{"compound": "SiC", "space_group": "P3m1", "system": "-1.5% biaxial strain in the (0001) plane", "method": "PBEsol on HSE06 bands+SOC", "orientation-averaged electron mobility at 300 K [cm²/(V s)]": 758.6, "directionally averaged electron mobility in the plane of the applied strain at T = 300 K [cm²/(V s)]": 610.7, "mobility of electrons along the normal to the strained plane at T = 300 K [cm²/(V s)]": 1054, "directionally averaged hole mobility at 300 K [cm²/(V s)]": 117.3, "average hole drift mobility in the plane of strain at 300 K [cm²/(V s)]": 175.1, "hole mobility μ_⊥ at 300 K (perpendicular to the strain plane) [cm²/(V s)]": 1.666, "lab value": "unstrained SiC (4H): electron mobility 1000 cm²/(V s) (bulk mobility, upper value); unstrained SiC (phase not stated): hole mobility 40 cm²/(V s) (300 K, drift mobility, purest material)"}
{"compound": "B1 CaSe", "system": "at 1.5 GPa", "method": "PBEsol on HSE06 bands+SOC", "orientation-averaged electron mobility at 300 K [cm²/(V s)]": 85.75, "directionally averaged hole mobility at 300 K [cm²/(V s)]": 52.03}
{"compound": "ordered Ga0.5Al0.5N", "space_group": "R3m", "system": "ε_[1-100] = -0.5%, uniaxial", "method": "PBEsol on HSE06 bands+SOC", "orientation-averaged electron mobility at 300 K [cm²/(V s)]": 1348, "longitudinal electron mobility (parallel to stress, 300 K) [cm²/(V s)]": 1293, "average electron mobility perpendicular to the stress at 300 K [cm²/(V s)]": 1376, "directionally averaged hole mobility at 300 K [cm²/(V s)]": 70.27, "hole mobility along the stress direction at 300 K [cm²/(V s)]": 131.6, "300 K mobility of holes averaged over directions perpendicular to the stress [cm²/(V s)]": 39.62, "lab value": "Ga0.5Al0.5N (alloy, P63mc): electron mobility 33.6 cm²/(V s) (film, doped, 1.4e+18 carriers per cm³, 295 K, Hall mobility, van der Pauw Hall effect); Ga0.5Al0.5N (alloy, wurtzite, P63mc): hole mobility 2.7 cm²/(V s) (film, 2.2e+17 carriers per cm³, p-type, Mg-doped, on AlN/sapphire template)"}
{"compound": "ordered In0.5Al0.5P", "space_group": "P3m1", "system": "-1.5% (0001) biaxial strain", "method": "PBEsol on HSE06 bands+SOC", "orientation-averaged electron mobility at 300 K [cm²/(V s)]": 180.1, "directionally averaged electron mobility in the plane of the applied strain at T = 300 K [cm²/(V s)]": 170.8, "mobility of electrons along the normal to the strained plane at T = 300 K [cm²/(V s)]": 198.6, "directionally averaged hole mobility at 300 K [cm²/(V s)]": 163.3, "average hole drift mobility in the plane of strain at 300 K [cm²/(V s)]": 206.2, "hole mobility μ_⊥ at 300 K (perpendicular to the strain plane) [cm²/(V s)]": 77.43, "lab value": "In0.5Al0.5P (alloy, F-43m): electron mobility 400 cm²/(V s) (1e+17 carriers per cm³, 300 K, n-type, Se-doped)"}
{"compound": "zinc-blende AlAs", "space_group": "F-43m", "system": "+1.5% biaxial strain in the (110) plane", "method": "PBEsol on HSE06 bands+SOC", "orientation-averaged electron mobility at 300 K [cm²/(V s)]": 411.1, "directionally averaged electron mobility in the plane of the applied strain at T = 300 K [cm²/(V s)]": 438.2, "mobility of electrons along the normal to the strained plane at T = 300 K [cm²/(V s)]": 356.9, "directionally averaged hole mobility at 300 K [cm²/(V s)]": 316.4, "average hole drift mobility in the plane of strain at 300 K [cm²/(V s)]": 149.3, "hole mobility μ_⊥ at 300 K (perpendicular to the strain plane) [cm²/(V s)]": 650.5, "lab value": "unstrained AlAs (cubic, F-43m): electron mobility 180 cm²/(V s) (300 K); unstrained AlAs (zincblende, F-43m): hole mobility 100 cm²/(V s)"}
{"compound": "NaInSe2", "space_group": "R-3m", "method": "PBEsol on HSE06 bands+SOC", "orientation-averaged electron mobility at 300 K [cm²/(V s)]": 79.70, "basal-plane component of the electron mobility tensor at 300 K [cm²/(V s)]": 87.66, "electron mobility along the c axis at 300 K [cm²/(V s)]": 63.79, "directionally averaged electron mobility in the plane of the applied strain at T = 300 K [cm²/(V s)]": 87.66, "mobility of electrons along the normal to the strained plane at T = 300 K [cm²/(V s)]": 63.79, "directionally averaged hole mobility at 300 K [cm²/(V s)]": 10.74}